Calculated properties

Crystal & Symmetry & System & Theory & Remark & Result & observed \\
\hline
ordered K0.5Na0.5AuO2 & P-1 & - & r²SCAN+rVV10 & - & ρ_calc 7.48 g/cc; E_coh 3.54 eV atom⁻¹ & - \\
half-Heusler HfPtGe & - & +0.8% uniaxial strain along [001] & GGA-PBEsol & doubtful & electron effective mass m* 1.00 m0 & - \\
C3 Hf2 Ta1 & P-3m1 & - & r2SCAN meta-GGA & - & min. optical phonon freq. at Γ (imag. as negative) 99.40 1/cm & - \\
BaHfTe3 & P63/mmc & - & r²SCAN+rVV10 & - & E_f -1.36 eV atom⁻¹ & - \\
ferroelectric RbH2PO4 & Fdd2 & - & r²SCAN+rVV10 & - & magnetic moment 0.00 Bohr magnetons per atom & - \\
Cd7 Lu1 Ni1 & Cmcm & - & a learned potential, Reuss's bound at 300 K, on a structure that the potential relaxed and DFT didn't & - & Reuss bulk modulus at room temperature from a machine-learning interatomic potential 68 GPa & - \\
Br4 Cl1 Cs1 La2 & I4/mcm & - & r²SCAN+rVV10 & - & ρ_calc 4.94 g/cc; decomposition energy (negative if stable) 35 meV/atom; E_coh 4.21 eV atom⁻¹ & - \\
B4 MgO & - & on the lattice of ZnO & PBEsol+U & without LO-TO splitting & highest-frequency Γ mode without LO–TO splitting 576 1/cm & unstrained MgO (rocksalt, Fm-3m): highest zone-centre phonon 396 cm⁻¹ (single crystal, 300 K, infrared spectroscopic ellipsometry) \\
Be1 O4 Pb1 Si1 & P63 & - & GGA-PBE & - & ρ_calc 5.62 g/cc; decomposition energy (negative if stable) -3 meV/atom; E_coh 5.72 eV atom⁻¹ & - \\
Cu1 Li2 Rh1 & P-6m2 & - & r2SCAN meta-GGA & the magnetic order is undecided & magnetic moment 0.05 Bohr magnetons per atom & - \\
F4 K1 Lu1 & Pmma & - & r2SCAN meta-GGA & without LO-TO splitting & highest-frequency Γ mode without LO–TO splitting 481 1/cm & - \\
Co8 Ge1 & I4/mmm & - & r2SCAN meta-GGA & - & ρ_calc 9.02 g/cc; E_coh 4.61 eV atom⁻¹; N(EF) 0.64 per eV per atom & - \\
Au1 In2 Sn1 & P-6m2 & on the lattice of AuAg2Sn & GGA-PBE & - & mean density of states in a window of roughly ±0.2 eV centred on EF 0.361 states/eV per atom & - \\
Cu1 Sc2 Zn3 & R-3m & - & anisotropic Eliashberg theory in PBEsol & - & Tc obtained by solving the anisotropic Eliashberg equations 0.7 K & - \\
SrGaAl & P-6m2 & - & GGA-PBEsol & - & phonon-limited resistivity along the most conductive direction at room temperature 26.55 μΩ cm; electrical resistivity anisotropy ratio (max/min) 2.14; ρ(300 K) for 8 nm × 8 nm wire 43.5 μΩ cm & - \\
CsCl-type TiAl & - & on the lattice of TiMo & MACE-MPA-0 (machine-learned potential) & - & elastic tensor component C11 50.81 GPa; elastic tensor component C12 134.4 GPa; elastic tensor component C44 81.94 GPa & - \\
Mg2InSbO6 & R3 & - & HSE06 hybrid DFT & - & calculated Eg 4.07 eV & - \\
Bi1 Br1 O2 Sr1 & Cmcm & - & vdW-DF3-opt2 & - & ρ_calc 6.50 g/cc; decomposition energy (negative if stable) -108 meV/atom & - \\
Zr2TiCu3 & R-3m & - & r2SCAN meta-GGA & - & E_f -0.08 eV atom⁻¹ & - \\
Au2 O3 & Fdd2 & - & r²SCAN, of the electrons alone, at long wavelengths & - & refractive index n 2.819; birefringence magnitude 0.720 & - \\
Ca1 Ni1 O6 Te2 & C2/c & - & r²SCAN+U & the magnetic order is undecided & highest magnetic moment on any atom 1.70 Bohr magnetons; net magnetization 0.00 T; ferromagnetic stabilization energy relative to the lowest competing magnetic order 0.0 meV per magnetic atom & - \\
wurtzite BN & - & +1.5% biaxial strain in the (10-10) plane & GGA-PBEsol & without LO-TO splitting & highest-frequency Γ mode without LO–TO splitting 1097 1/cm & unstrained BN (hexagonal layered (h-BN), P63/mmc): highest zone-centre phonon 1365 cm⁻¹ (powder, Raman spectroscopy) \\
rhombohedral CsGeI3 & - & - & r2SCAN meta-GGA & - & ρ_calc 4.36 g/cc; decomposition energy (negative if stable) -16 meV/atom; E_coh 2.59 eV atom⁻¹ & - \\
CuPt-type In0.5Ga0.5P & - & - & HSE06@PBE & - & calculated minimum vertical band gap 1.453 eV & band gap 1.85 eV (CuPt-ordered, 298 K, ordered alloy, smallest gap observed) \\